Calculations on monoclinic SO$_2$ (#4) with rev-vdW-DF2 yield an average volume per atom of 17.7 Å³ per atom. As measured, SO2 (Aea2) has a volume of 18.45 Å³/atom (143 K, diffraction).
With r²SCAN, we obtain for monoclinic LaAu$_6$ (#15) a principal component of the electric field gradient at the lanthanum site of 6.55 ×10²¹ V/m², a (V$_{xx}$ − V$_{yy}$)/V$_{zz}$ at the La site of 0.17, a magnitude of C$_Q$(La) of 32.6 MHz and a highest NQR transition frequency for La of 6.97 MHz.
Calculations on a nitrogen-on-oxygen substitution in cubic Zn$_2$Ti$_3$O$_8$ (site 8c at 0.39 0.39 0.39, in the growth that favours it most) with r2SCAN with HSE06 band edges (remark: further charges may be stable) yield a formation energy E$_f$ of the defect with charge +3 for a Fermi level at the top of the valence band of -2.29 eV, a formation energy E$_f$ of the defect with charge +2 for a Fermi level at the top of the valence band of -0.81 eV, a formation energy E$_f$ of the defect with charge +1 for a Fermi level at the top of the valence band of 1.00 eV, a formation energy E$_f$ of the defect with charge 0 for a Fermi level at the top of the valence band of 2.88 eV and a formation energy E$_f$ of the defect with charge -1 for a Fermi level at the top of the valence band of 4.40 eV.
With r²SCAN, we obtain for monoclinic Ca$_2$B$_5$ (#15) a Ca 3d PDOS at E$_F$ (states/eV/Ca atom) of 0.43 and a B 2p PDOS at E$_F$ (states/eV/B atom) of 0.17.
Calculations on orthorhombic K$_2$LiCoF$_6$ (#71) with r2SCAN+U yield a second-order elastic constant C$_{11}$ of 102 GPa, a second-order elastic constant C$_{12}$ of 21.9 GPa, a second-order elastic constant C$_{13}$ of 41.1 GPa, a second-order elastic constant C$_{22}$ of 101 GPa, a second-order elastic constant C$_{23}$ of 43.2 GPa and a second-order elastic constant C$_{33}$ of 85.5 GPa.
With r²SCAN, we obtain for trigonal CdHg$_5$Te$_6$ (#156) (-0.8% uniaxial strain along [0001]) a softest optical mode frequency at q = 0 (negative if unstable) of 14.52 cm-1.
With r2SCAN+U+rVV10, we obtain for trigonal TlSrMnCl$_6$ (#147) a ΔE to next VB (same spin) of 0.04 eV.
Calculations on Hf2Rh5Sb (Pbam) with r²SCAN yield a reflectance at 450 nm of 52 %, a reflectance at 550 nm of 53 %, a reflectance at 633 nm of 55 % and a reflectance at 650 nm of 55 %.